Simulation summary

We ran GGA-PBEsol on Na3K5S4 [P-43m] and found that its modulus of rigidity (Hill average) is 8.04 GPa, its Young's modulus (Voigt–Reuss–Hill average) is 21.58 GPa, its maximum zone-centre vibrational frequency of the computational cell is 213.4 cm^-1, its formation energy referenced to the Fm-3m phases of Na2S and K2S is 45.05 meV/atom, its Poisson's ratio (Hill) is 0.342 and its polycrystalline longitudinal sound velocity is 4.259 km/s.

When NbAs2 [I4/mmm] (on the lattice of NbSi2) is calculated with DFT-LDA, the computed band-gap energy is 0.00 eV. In the lab, unstrained NbAs2 (C2/m) shows a band gap of 0 eV (a metal, no gap).

When AlCo2Th2 [C2/c] is calculated with r2SCAN meta-GGA, the net magnetic moment μ is 0.00 Bohr magnetons per atom.

We ran GGA-PBE on ZnCdO2 [P4/mmm] and found that its computed band-gap energy is 0.00 eV.

When YRbCs2Cl6 [Fm-3m] is calculated with r2SCAN+rVV10, the V/N is 36.2 Å3/atom.

We ran GGA-PBE on Os5W3 [P63/mmc] and found that its theoretical density is 20.84 g/cm3, its energy relative to competing phases is 79 meV/atom, its cohesive energy (E_coh) is 8.37 eV/atom and its total DOS at the Fermi energy is 0.73 per eV per atom.

When a two-dimensional crystal of InBi2SbTe6 [Pm] (number of layers: 1) is calculated with PBE+D3(BJ), the cleaving energy is 0.46 J m⁻².

When lithiated spinel TiLiO2 (treated as non-magnetic) is calculated with r2SCAN+U, the theoretical density is 3.99 g/cm3 and the total DOS at the Fermi energy is 0.426 per eV per atom. Experimentally, TiLiO2 (Fm-3m) has a density of 3.8 g/cm³ (powder, cubic, disordered Li and Ti).

When Be3Na4Si3As2 [Pmm2] is calculated with r2SCAN+rVV10, the V/N is 19.3 Å3/atom.

We ran PBE+D3(BJ) on B4NPAs2 [Pmm2] (at 1.5 GPa) and found that its V/N is 14.0 Å3/atom.

When CoFe2Mn [C2/m] (under uniaxial strain of -1.2% in the [100] direction) is calculated with SevenNet-0 (machine-learned potential) (remark: doubtful: it relaxed to a cell whose proportions differ from the given one's by over 8%), the V/N is 10.9 Å3/atom.

When La4MgMn4I [P4/m] is calculated with GGA-PBE, the formation energy per atom is 0.11 eV/atom.